Calculated properties

Task: estimate the r²SCAN result for Ca2Ag12Al5 (space group R-3m).
Answer: width of hyperbolic range 0.00 eV and mean interband ε2 from 800 to 2500 nm 64

Q: What does HSE12 give for intermetallic CoNiAl₂ (space group P4/mmm)?
A: The volume is 11.4 Å³ per atom.

Experimentally, BaRh2P2 (I4/mmm) has a band gap of 0 eV (a metal, no gap).
Q: What does r²SCAN give for barium rhodium phosphide (BaRh₂P₂) (space group I4/mmm)?
A: The theoretical band gap is 0.00 eV.

Task: estimate the r2SCAN+rVV10 result for amorphous Si₁₃B₇₈H₉ (at.%, 1.985 g/cm3) (remark: a learned potential made the glass; this method failed its lab check; its conductivities tend to be low).
Answer: Allen-Feldman thermal conductivity at 300 K 0.838 W/(m K) and thermal diffusivity at 300 K 0.391 mm²/s

Q: What does r2SCAN with HSE06 band edges give for interstitial C in MgB2C2 (space group Cmce) (remark: further charges may be stable)?
A: The zero phonon line (electron capture at charge 0) is 1.15 eV, the relaxation energy (electron capture at charge 0) is 0.21 eV, the mean phonon energy (electron capture at charge 0) is 99 meV, the lower bound on the Huang Rhys factor (electron capture at charge 0) is 2.1, the classical barrier to nonradiative capture (electron capture at charge 0) is 1.04 eV and the emission peak if radiative (electron capture at charge 0) is 0.94 eV.

Q: What does r²SCAN give for strontium calcium silicide (SrCaSi) (space group Pnma)?
A: The energy above hull is 0.0 meV/atom, the cohesive energy is 3.40 eV/atom and the density is 2.85 g/cm³.

Task: estimate the r2SCAN+rVV10 result for BaH2Br4 (space group Fdd2).
Answer: volume 26.9 Å³ per atom

Q: What does GGA-PBEsol give for cobalt ruthenium silicide (Co₂RuSi₂) (space group I4/mmm) ((001) in-plane biaxial strain of +1%) (remark: without LO-TO splitting)?
A: The highest zone-center phonon is 533 cm⁻¹.

Q: What does PET-OMAD-S (machine-learned potential) give for a neutral N interstitial in Y2ScZr3N6 (space group C2/m) (36-atom cell, from the pure elements)?
A: The formation energy is 2.55 eV.

Q: What does r²SCAN give for Sc₃Ru₃SiSb₂ (space group P-62m)?
A: The quadrupole coupling size (Sb) is 120 MHz and the highest NQR line (Sb) is 36.0 MHz.

Task: estimate the HSE result for a tin-for-silicon substitution in amorphous Hf₁₆.₆₇Si₁₆.₆₇O₆₆.₆₇ (at.%) (remark: this method failed its lab check; a learned potential made the glass).
Answer: standard deviation over sites of the transition level above valence band (+1/0) 0.21 eV, standard deviation over sites of the transition level above valence band (0/-1) 0.33 eV, standard deviation over sites of the transition level above valence band (-1/-2) 0.41 eV and standard deviation over sites of the transition level above valence band (0/-2) 0.32 eV

Q: What does HSE give for Fe5Rh (space group C2/m)?
A: The theoretical band gap is 0.00 eV.